Computed values

At the rVV10 level, Ir1 Pb1 Te4 (space group P2/m) shows an atomic volume of 29.6 Å3/atom.
According to r²SCAN with HSE06 band edges, Cl_S in Ba1 Pd2 S4 (space group P2₁/m) (Wyckoff position 2e (0.8, 0.25, 0.51), at the chemical potential limit most favorable to the defect) has a formation energy at the VBM for charge state +1 of 0.58 eV, a formation energy at the VBM for charge state 0 of 1.32 eV and a formation energy at the VBM for charge state -1 of 2.60 eV.
According to SevenNet-0 (machine-learned potential), Ga2 N2 Nb1 Ti3 (space group P3m1) has a lowest zone-center optical phonon frequency (negative if imaginary) of 60.34 cm⁻¹.
At the GGA-PBEsol level, As3 La3 Lu1 Sb3 Y2 (space group Cm) shows a lowest zone-center optical phonon frequency (negative if imaginary) of 73.81 cm⁻¹.
At the r²SCAN level, the (001) surface of Mg1 O4 Pt1 Zn1 (space group Imma) (terminated by Pt₂O₄ over Zn, from the bulk band edges) shows a surface ionization energy of 5.95 eV.
According to HSE03, cristobalite-type boron orthophosphate (space group I-4) (at p = 12 GPa) has a calculated minimum direct band gap of 10.59 eV.
According to r²SCAN+rVV10 with HSE06 band edges, a cubic FeNi₃(110) contact to wolframite-type NiWO₄(120) (remark: this method failed a lab check: a barrier's change between two metals on one substrate) has an electron Schottky barrier of 1.00 eV and a hole Schottky barrier of 2.89 eV.
At the r²SCAN level, Ga1 Ni14 Si1 (space group P4/mmm) shows an E_form of -0.15 eV per atom.
According to r²SCAN, BaSrCaWO6 (space group P222) has an electron mass parallel to the b-axis of 0.95 mₑ, an electron mass parallel to the a-axis of 1.1 mₑ and an electron effective mass along c of 1.6 mₑ.
According to r²SCAN, Co1 Ge4 Pd1 Y2 (space group Amm2) has an elastic constant C44 of 44.3 GPa, an elastic constant C55 of 44.3 GPa and an elastic constant C66 of 34.8 GPa.
According to r²SCAN, Al1 Cu2 Mn1 Se4 (space group I-42m) has a normalized volume derivative of the magnetic moment, (V/M)(dM/dV) of 0.48 and a bulk modulus of elasticity of 65.8 GPa.
According to r²SCAN+rVV10 with HSE06 band edges, O on As's site in Ga4Sb3As (space group I-42m) (in the growth that favours it most) has a formation energy at the VBM for charge state -1 of 2.70 eV, a formation energy at the VBM for charge state -2 of 3.90 eV and a formation energy at the VBM for charge state -3 of 5.14 eV.
According to r²SCAN, Ca1 O7 P2 Pd1 (space group Imma) (calculated at 600 K) has a 50% thermal conductivity accumulation frequency at 100 nm grain size of 75 cm⁻¹ and a 90% thermal conductivity accumulation frequency at 100 nm grain size of 293 cm⁻¹.
At the r²SCAN level, Sc4Ni3Rh (space group Pmmm) shows a SC transition temperature (mu star = 0.10) of 0.00 K and a SC transition temperature (mu star = 0.16) of 0.00 K.
At the HSE level, Al6 Ca10 N30 Si13 (space group P1) shows a calculated band gap of 3.06 eV.
At the DFT (r²SCAN) level, O5 Sr1 V2 (space group Pmmn) (start: r²SCAN) shows a starting DFT (r2SCAN) gap for G0W0 of 1.18 eV.
According to r²SCAN, Cu1 Ga3 Ir4 La2 (space group P-4m2) has an interband ε2 averaged over 800–2500 nm of 32.
In the lab, BiCu3S3 (P212121) shows a band gap of 1.2 eV (wittichenite). According to r²SCANh, wittichenite (BiCu₃S₃) (at the r2SCAN geometry) has a calculated band gap of 1.59 eV.
At the r²SCAN level, B4 La2 Rh5 (space group Fmmm) shows an elastic constant C11 of 366 GPa, an elastic constant C12 of 113 GPa, an elastic constant C13 of 104 GPa, an elastic constant C22 of 276 GPa, an elastic constant C23 of 134 GPa and an elastic constant C33 of 342 GPa.
At the r²SCAN+rVV10 shifted to the HSE06 gap level, Ga1 La1 Se3 (space group C2/m) shows a calculated absorption threshold measured from the band-gap energy of 0.51 eV, a threshold energy for direct absorption of 10 per micrometer of 3.01 eV, an α_dir(589 nm) of 0.21 per μm and a maximum theoretical PV efficiency for a 0.5-micrometer-thick absorber (direct absorption only) of 13.3 %.
According to HSE, Al2 Ga3 In1 N6 (space group C222) (biaxial ε∥ = -3%, (001) plane) has a calculated minimum direct band gap of 3.134 eV.
According to r²SCAN+rVV10, the (001) surface of Ag1 Rb1 S3 U1 (space group Cmcm) (terminated by S over U, from the bulk band edges) has a surface ionization energy of 5.08 eV.
According to r²SCAN + spin-orbit coupling, negative charge carriers (e⁻) in Ba2 Br2 O1 (space group Ibam) has a 600 K Seebeck coefficient when doped to 1e+18 carriers per cubic centimeter of -517 μV K⁻¹, a 600 K Seebeck coefficient when doped to 1e+19 carriers per cubic centimeter of -321 μV K⁻¹ and a 600 K Seebeck coefficient when doped to 1e+20 carriers per cubic centimeter of -142 μV K⁻¹.
At the HSE level, a neutral O vacancy (site 1 of 2) in Ba2CuBiO6 (space group I4/mmm) (40-atom cell) (remark: doubtful) shows a net magnetic moment of the simulation cell (spin only) of 0.250 μ_B and a largest local magnetic moment (spin contribution) of 0.289 μ_B.
At the r²SCAN + spin-orbit coupling level, B1 Ni1 Ru2 Zr1 (space group P4/mmm) shows an orbital moment of Zr for a-axis magnetisation of -0.002 μ_B.
At the r²SCAN-L level, KLi2F3 (space group I4/mmm) shows an atomic volume of 11.3 Å3/atom.
Experiment gives VO2 (Pnma) a volume of 11.21 Å³/atom (diffraction). According to r²SCAN+U, paramontroseite vanadium(IV) oxide has an atomic volume of 10.7 Å3/atom.
According to r²SCAN, Ba2AgZn6Al (space group C2/m) has an elastic constant C11 of 84.5 GPa, an elastic constant C12 of 36.1 GPa, an elastic constant C13 of 27.2 GPa, an elastic constant C22 of 54.6 GPa, an elastic constant C23 of 46.0 GPa and an elastic constant C33 of 82.5 GPa.
According to r²SCAN, the (01-12) surface of CaCN₂ (calcium carbodiimide) (space group R-3m) (terminated by N over CaC) has a surface relaxation Δz of the outer N atoms (relative to the slab center, outward positive) of -0.19 angstrom.
At the PET-OMat-S (machine-learned potential) level, Ba5 In1 (space group P4/mmm) (-1% strain applied along the [100] axis) shows an atomic volume of 55.8 Å3/atom.
At the r²SCAN level, Ga2 Pd9 Sr1 (space group I4₁/amd) shows an interband ε2 averaged over 800–2500 nm of 30.
According to r²SCAN, Pt1 Rh1 Sn2 Sr1 (space group P4/nmm) has a perceptual lightness L* of 82, a redness (a*) of 3, a colour coordinate b* of 10 and a CIELAB chroma C* of 11.